First-principles data

formula	symmetry	system	method	calculated electronic band gap [eV]	experiment
ZnBe2Te3	Cc	-	DD-r2SCANH with spin-orbit coupling	2.79	-
K2USnO6	Fm-3m	-	DFT-r2SCAN	2.24	-
Cs2ZnCl3F2	Amm2	-	DFT-HSE06	0.00	-
Al5P2AsSb2	R3m	R3m order with 14% unlike pairs	DFT-HSE06	0.98	-
Mn2Zr3Se8	C2/m	-	DFT-HSE06	1.15	-
TaV2C	Cmcm	-	DFT-HSE06	0.00	-
VRuCoSi3	R3m	-2% biaxial strain in the (0001) plane	DFT-HSE06	0.00	-
ZnCd3STe3	P3m1	-	DFT (LDA)	0.00	-
PtCu2	P-62m	-	DFT-HSE06	0.00	-
sulvanite-type Cu3TaSe4	-	-	DFT-HSE06	2.44	band gap = 2.43 eV (powder, optical absorption)
Na2CN2	C2/m	-	DFT-r2SCAN	3.76	-
Rb2Y2HfS6	C2/m	-	DFT-HSE06	3.00	-